Calculated properties

| Crystal | Symmetry | Case | Method | Remark | Result | lab value |
|---|---|---|---|---|---|---|
| gallium monophosphide (GaP) | - | (001) in-plane biaxial strain of +1% | DFT-LDA | - | electron effective mass m* 0.31 m_0 | unstrained GaP (zincblende, F-43m): electron mass 0.35 m_e |
| CsCd<sub>4</sub>As<sub>2</sub>I<sub>3</sub> | P-4m2 | - | r2SCAN+rVV10 | - | volume per atom 35.5 A^3/atom | - |
| YZrAs<sub>2</sub> | R-3m | - | r2SCAN meta-GGA | - | volume per atom 22.2 A^3/atom | - |
| plumbous iodide (PbI<sub>2</sub>) | Pnma | - | r2SCAN+rVV10 | without LO-TO splitting | highest-frequency Γ mode without LO–TO splitting 120 cm-1 | PbI2 (P-3m1): highest zone-centre phonon 93.97 cm⁻¹ (film, Raman spectroscopy) |
| LiV<sub>2</sub>O<sub>5</sub> | Cm | - | r2SCAN+U | - | volume per atom 11.2 A^3/atom | LiV2O5 (Cmcm): volume 12.53 Å³/atom (diffraction) |
| Na<sub>2</sub>ZnSiTe<sub>4</sub> | C2 | - | r2SCAN+rVV10 | - | volume per atom 30.7 A^3/atom | - |
| TaNbGe2 | P-6m2 | - | PET-MAD-S 1.6 (machine-learned potential) | - | E<sub>form</sub> 0.23 eV atom⁻¹ | - |
| rhombohedral AlTiO3I | R-3, no. 148 | - | r2SCAN meta-GGA | - | density ρ 3.28 g cm⁻³; E<sub>coh</sub> 5.71 eV atom⁻¹ | - |
| c-boron nitride | - | at 2 gigapascals | DFT (PBEsol) | - | G<sub>H</sub> 391.8 GPa; Hill-averaged Young's modulus 882.1 GPa; single-crystal elastic constant C11 801.5 GPa; single-crystal elastic constant C12 188.6 GPa; single-crystal elastic constant C44 461.8 GPa | BN (F-43m) at ambient pressure: C11 820 GPa; BN (cubic, F-43m) at ambient pressure: shear modulus 405 GPa (polycrystal, 298 K), Young's modulus 850 GPa (ceramic, 298 K), C12 190 GPa (298 K), C44 480 GPa |
| Rb4OF2 | I4/mmm | - | r2SCAN meta-GGA | - | E<sub>form</sub> -2.02 eV atom⁻¹ | - |
| EuAlF<sub>5</sub> | C2/c | - | DFT (PBE) | - | calculated energy gap 0.43 eV | - |
| BaPtSb | P6<sub>3</sub>/mmc | - | r2SCAN+rVV10 | - | density ρ 8.56 g cm⁻³; energy relative to competing phases 7 meV/atom; E<sub>coh</sub> 4.78 eV atom⁻¹; density of states at the Fermi energy 0.90 per eV per atom | - |
| SrCd2Ge2 | I4/mmm | - | r2SCAN meta-GGA | - | highest zone-centre vibrational wavenumber excluding the longitudinal-optical (LO) shift 211 cm-1; lowest optical phonon frequency -4 cm-1 | - |
| TiSiC<sub>2</sub> | P3m1 | [1-100] axis strained uniaxially by -1% | DFT (PBEsol) | - | shear sound speed (polycrystalline) 4.636 km/s; θ<sub>D</sub> from elastic constants 685.3 K | - |
| GaBNP | P3m1 | - | DFT-LDA | - | E<sub>form</sub> -0.54 eV atom⁻¹ | - |
| NbTaW<sub>2</sub> | P4/mmm | - | PBE+rVV10L | - | volume per atom 16.9 A^3/atom | - |